Simulation summary

Crystal, Space group, Case, Functional, Remark, Result, experiment
BaP15, "P-1, #2", at a temperature of 300 K, r²SCAN+rVV10, "metallic, and in good metals electrons carry most of the heat; the lattice part leaves out scattering by electrons, so may be too high", lattice thermal conductivity (a) 2.4 W/(m K); lattice thermal conductivity (b) 3.9 W/(m K); lattice thermal conductivity (c) 1.4 W/(m K), -
Ta4ZnTe4Se4, "F-43m, #216", -, r²SCAN+rVV10 shifted to the HSE06 gap, -, direct absorption at 589 nm 2.6 per μm; efficiency of an ideal solar cell 0.5 μm thick by direct absorption 20.9 %, -
PbCN2, "Pnma, #62", -, r²SCAN+rVV10, -, hole mass (along a) 0.43 m_e; hole mass (along b) 1.6 m_e; hole mass (along c) 2.4 m_e, -
Hg4CdMg2Se7, "R3m, #160", -, GGA-PBEsol, -, bulk modulus 50 GPa, -
Al9WNbTi, "Fmm2, #42", -, r²SCAN, -, formation energy -0.4 eV per atom, -
CoNiGeO4, "Imma, #74", -, r²SCAN+U, -, net magnetic moment 0.0 μB per atom, -
AlW2B2, "P4/mbm, #127", -, r²SCAN+rVV10, -, volume 11 Å³ per atom, -
Al4GeSb2Te, "I-42m, #121", -, r²SCAN+rVV10, -, lattice thermal conductivity along a at 300 K by the Boltzmann equation in r2SCAN 28.82 W/(m K); lattice thermal conductivity along b at 300 K by the Boltzmann equation in r2SCAN 28.82 W/(m K); lattice thermal conductivity along c at 300 K by the Boltzmann equation in r2SCAN 27.08 W/(m K); free path beyond which half of the heat is carried at 300 K by the Boltzmann equation in r2SCAN 324.4 nm; mean lattice thermal conductivity with one isotope of each element at 300 K by the Boltzmann equation in r2SCAN 29.42 W/(m K); share of the heat-carrying phonons' scattering that is by four-phonon collisions at 300 K by the Boltzmann equation in r2SCAN 11.5 %, -
TaAlS4, "P2/m, #10", -, r²SCAN + SOC, "The undoped crystal's own electrons and holes change the coefficient by 10 μV/K or more up to 10¹⁸ per cm³ at 300 K, up to 10²⁰ at 600 K and up to 10²⁰ at 900 K, and the second set's often at heavier doping and lower temperature too. Those values, of which some even have their sign reversed, hang on the gap, and on giving electrons and holes the same relaxation time. r2SCAN usually makes a gap too narrow. HSE06 gives these bands a gap of 0.55 eV", "undoped conductivity over relaxation time (best conducting, 300 K) 0.12 ×10¹⁸ per Ω m s; undoped conductivity over relaxation time (best conducting, 600 K) 2.7 ×10¹⁸ per Ω m s; undoped conductivity over relaxation time (best conducting, 900 K) 10 ×10¹⁸ per Ω m s; undoped conductivity over relaxation time (second, 300 K) 0.069 ×10¹⁸ per Ω m s; undoped conductivity over relaxation time (second, 600 K) 1.1 ×10¹⁸ per Ω m s; undoped conductivity over relaxation time (second, 900 K) 3.1 ×10¹⁸ per Ω m s", -
NiMg4Sr, "Pmma, #51", -, r²SCAN, -, resistivity times mean free path along worst axis 22.5 ×10⁻¹⁶ Ω m², -
PuNaFr2At6, "Fm-3m, #225", -, r²SCAN+rVV10, -, volume 50 Å³ per atom, -
Ta2O4.833Se0.167, "C2/c, #15", chemically disordered alloy, r²SCAN, -, mixing energy 61.8 meV/atom; interaction parameter 2.685 eV per shared site; density 8.68 g/cm³; volume above Vegard's law 0.5 %, -
argyrodite-type Ag8SiS6, "Pna2_1, #33", -, revPBE, it relaxed far from the starting structure, volume 22 Å³ per atom, volume = 19.59 Å³/atom (diffraction)
Na5Nd4Si4O16F, I-4, -, "r²SCAN, quasi-harmonic to first order", -, mean linear thermal expansion at 300 K by r2SCAN 11.7 10⁻⁶/K; mean linear thermal expansion from 300 to 1000 K by r2SCAN 12.9 10⁻⁶/K; mean Grüneisen parameter at 300 K by r2SCAN 1.46; thermal pressure coefficient at 300 K by r2SCAN 3.48 MPa/K, -
ZnBaH2O2At2, "Cm, #8", -, HSE, -, calculated band gap 3.1 eV, -
cubic ZnS(110) on a BiAlO3(11-20) substrate, -, -, r²SCAN+rVV10, -, shortest distance across 1.95 Å, -
PrOBr(001) on a zinc-blende BN(100) substrate, -, -, r²SCAN+rVV10, -, work of separation 0.277 J/m²; shortest distance across 3.05 Å; interface dipole -0.192 eV, -
PuKTeS, "R3m, #160", -, r²SCAN+rVV10, -, energy above hull 30 meV/atom; cohesive energy 4.24 eV/atom; density 5.87 g/cm³; formation energy with spin-orbit coupling -1.662 eV/atom, -
ZnAu4Ba7, "Cm, #8", -, r²SCAN, -, volume 41 Å³ per atom, -
N2H8HfBr6, "Fm-3m, #225", -, rev-vdW-DF2, -, density 3.88 g/cm³; energy above competing phases -14 meV/atom, -
TiZrN, "Pmmn, #59", -, r²SCAN, -, vibrational free energy (50 K) 58 meV/atom; vibrational free energy (100 K) 57 meV/atom; vibrational free energy (200 K) 47 meV/atom; vibrational free energy (298 K) 29 meV/atom; vibrational free energy (600 K) -64 meV/atom; vibrational free energy (1000 K) -245 meV/atom, -
GaAu2Ba5, "I4/mcm, #140", -, r²SCAN, -, field gradient Vzz (Ga) 0.42 ×10²¹ V/m²; field gradient's asymmetry (Ga) 0.00; quadrupole coupling size (Ga) 1.75 MHz; highest NQR line (Ga) 0.875 MHz, -
W2O11P2, "Pnma, #62", at a temperature of 600 K, r²SCAN, -, lattice thermal conductivity (a) 1.2 W/(m K); lattice thermal conductivity (b) 2.7 W/(m K); lattice thermal conductivity (c) 1.4 W/(m K), -
CsAgCaBr4, P21/m, -, r²SCAN+rVV10, -, nearest neighbours (Ag–Br) 2.62 Å; nearest neighbours (Ca–Br) 2.83 Å; nearest neighbours (Cs–Br) 3.42 Å, -
GeSi5C2, Pmm2, +1.2% uniaxial strain along [100], r²SCAN, -, lowest optical phonon at the zone centre (negative if imaginary) 109.8 cm⁻¹, -
Co2Si3, "P-4c2, #116", -, r²SCAN, -, resistivity times mean free path along worst axis 24.2 ×10⁻¹⁶ Ω m²; spin polarisation of current 52 %, -
PdSr3Ba6, "R-3m, #166", -, r²SCAN, -, nearest neighbours (Ba–Pd) 3.14 Å; nearest neighbours (Sr–Sr) 4.40 Å, -
TaMoO, P63/mmc, -, r²SCAN, -, density 10.20 g/cm³; energy above competing phases 341 meV/atom; cohesive energy 6.68 eV/atom; states at Fermi level 0.41 per eV per atom, -
Zn6Mg5Sr3, "Immm, #71", -, r²SCAN, -, elastic constant (C11) 90.4 GPa; elastic constant (C12) 21.9 GPa; elastic constant (C13) 26.4 GPa; elastic constant (C22) 51.2 GPa; elastic constant (C23) 23.1 GPa; elastic constant (C33) 66.2 GPa, -
LiWCl6, P1, -, r²SCAN+U+rVV10, -, gap slope with pressure -74.9 meV/GPa; calculated gap slope with log volume 1.09 eV; calculated least direct gap slope with log volume 1.08 eV; log moment slope with log volume 0.03; hydrostatic bulk modulus 14.5 GPa, -
Ga6Hf10N, "P-31m, #162", -, r²SCAN, -, states at the Fermi level per eV per atom of its element (Hf 5d) 1.12; states at the Fermi level per eV per atom of its element (Ga 4s) 0.008; states at the Fermi level per eV per atom of its element (Ga 4p) 0.21; states at the Fermi level per eV per atom of its element (N 2p) 0.13, -
PtNbGe, "P-62m, #189", -, r²SCAN, -, resistivity times mean free path along worst axis 80.0 ×10⁻¹⁶ Ω m², -